Calculated properties

| crystal | space group | case | theory | remark | result | experiment |
|---|---|---|---|---|---|---|
| Mg4TeSe2S | P-4m2, tetragonal | n-type carriers | HSE06+SOC | - | (PF/τ)_max (300 K) 1.9 ×10¹⁰ W/(m K² s); (PF/τ)_max (900 K) 15 ×10¹⁰ W/(m K² s) | - |
| C8H10O4 | P-1, triclinic | - | HSE06 | - | theoretical minimum vertical gap between the valence and conduction bands 3.36 eV; theoretical band gap with SOC 3.30 eV | - |
| amorphous La2Si2O7 | - | Al on La's site, mean over sites | HSE06 | this method missed its lab check; a learned potential made the glass; only 1 of 6 sites gave a value | unrelaxed charge transition level from E_VBM, 0 → +1 in the 0 geometry -0.45 eV; vertical transition level (0 → +1), depth below the conduction band minimum 6.16 eV | - |
| ZrAgSn2 | P4/nmm | - | r²SCAN | - | unscreened Drude ħω_p 4.06 eV; minimum unscreened plasma energy over polarizations 3.37 eV; lowest bulk plasmon energy 14.37 eV; localized surface plasmon resonance quality factor −ε1/ε2 at 633 nm 0.01; absorptance averaged over the solar spectrum in the opaque limit 42 %; visible light transmittance of a 10 nm film 20 % | - |
| CaAuSn | Imm2 | - | PBEsol+SOC | - | EPC constant λ 0.27; relative contribution of the three lowest phonon branches to λ 35 %; Tc 0.00 K; Tc (anisotropic) 0.00 K; phonon-enhanced Sommerfeld coefficient 2.7 mJ/(K² mol of formula units); N_↑(EF) + N_↓(EF) 0.30 per eV per atom | - |
| BiSr4NTe | I4mm, tetragonal | - | r2SCAN+rVV10 and r2SCAN | - | Fröhlich polaron constant α of conduction electrons 1.13; polaron binding energy E_pol (electron) 30 meV; electron polaron mass 0.39 mₑ; Fröhlich coupling constant α for holes 1.64; hole polaron binding energy 44 meV; polaron-renormalised hole mass 0.99 mₑ | - |
| Cs2PtSe2O6 | C2/m, monoclinic | - | HSE06 | - | theoretical minimum vertical gap between the valence and conduction bands 3.40 eV; theoretical band gap with SOC 3.28 eV; theoretical min. direct gap (incl. SOC) 3.30 eV | - |
| Nb2Ge | I4/mcm | - | r²SCAN | - | superconducting critical temperature Tc at μ* = 0.10 7.0 K; superconducting critical temperature Tc at μ* = 0.16 3.8 K | - |
| Au4YSb | F-43m, cubic | - | r²SCAN | - | imaginary part of the interband dielectric function at 3 eV 17; imaginary part of the interband dielectric function at 5 eV 5.6 | - |
| BiSr2BaNa3Sb2 | Amm2, orthorhombic | - | HSE06 | - | theoretical bandgap 1.4 eV | - |
| 1L-α-In2Se3 (tetrahedral In down) on a Tl (0001) electrode | - | - | r2SCAN+rVV10 | - | ideal work of separation (unrelaxed) 0.377 J/m^2; vertical distance between the monolayer and the surface 3.19 Å; WF of the contact 3.60 eV; vacuum level (VL) shift due to the added sheet 1.78 eV | - |
| 8H-silicon carbide | - | at 4 GPa | r²SCAN | - | lowest Γ-point phonon frequency excluding acoustic modes (imaginary reported as negative) 115.2 cm^-1; average electronic part of the relative permittivity 6.551; long-wavelength refractive index n∞ averaged over polarisation directions 2.559; birefringence Δn (ne − no) 0.031 | SiC (8-layer polytype, P63mc): size of the birefringence = 0.0377 (doped, at 584 nm, interference fringes in a prism); SiC (phase not stated) at ambient pressure: electronic permittivity = 6.7 (table mostly at 300 K), refractive index = 2.65 (visible) |